DFT results

Task: estimate the DFT-HSE06 result for F10In3Tl in Pmma.
Answer: clamped-ion dielectric permittivity ε(∞) 2.45, refractive index n 1.57, linear birefringence 0.002, sub-bandgap reflectance 0.049 and αe 16.1 Å³ per formula unit

Task: estimate the DFT-HSE06 result for C incorporated on the Ge site (CGe) in amorphous Ge33.33O66.67 (remark: this method failed its lab check; a learned potential made the glass; often metastable).
Answer: CTL standard deviation across sites, (0/-1), relative to E_VBM 0.34 eV

Q: What does DFT-r2SCAN give for a (10-11)-oriented surface of hexagonal B2Mg?
A: The electron work function is 3.55 eV.

Task: estimate the r2SCAN + SOC result for holes in CuGaTeSe in Cc (remark: The undoped crystal's own electrons and holes change the coefficient by 10 μV/K or more up to 10¹⁹ per cm³ at 900 K, and the second set's often at heavier doping and lower temperature too. Those values hang on the gap, and on giving electrons and holes the same relaxation time. r2SCAN usually makes a gap too narrow. HSE06 gives these bands a gap of 1.26 eV).
Answer: highest power factor normalised by the relaxation time at 300 K 7.6 ×10¹⁰ W/(m K² s), highest power factor normalised by the relaxation time at 600 K 28 ×10¹⁰ W/(m K² s) and highest power factor normalised by the relaxation time at 900 K 52 ×10¹⁰ W/(m K² s)

Q: What does r2SCAN+U give for MnO3Sr in C2/m?
A: The V/N is 12.5 Å³ per atom.
Experiment gives MnO3Sr (P63/mmc) a volume of 11.64 Å³/atom (diffraction).

Q: What does DFT-r2SCAN give for epsilon1-Cu3Ge in Pmmn (+1% biaxial strain in the (001) plane)?
A: The maximum first-shell Cu–neighbour separation r_max is 2.657 Å and the strain perpendicular to the (001) plane is -1.101 %.

Task: estimate the DFT-r2SCAN result for Mg5PdAl in P4/mmm.
Answer: mean Bader basin volume V_Bader of Mg 8.0 Å^3, mean Bader basin volume V_Bader of Pd 52.0 Å^3 and mean Bader basin volume V_Bader of Al 50.6 Å^3

Q: What does DFT-r2SCAN give for AuLaOS in Cmme?
A: The bulk modulus is 83 GPa.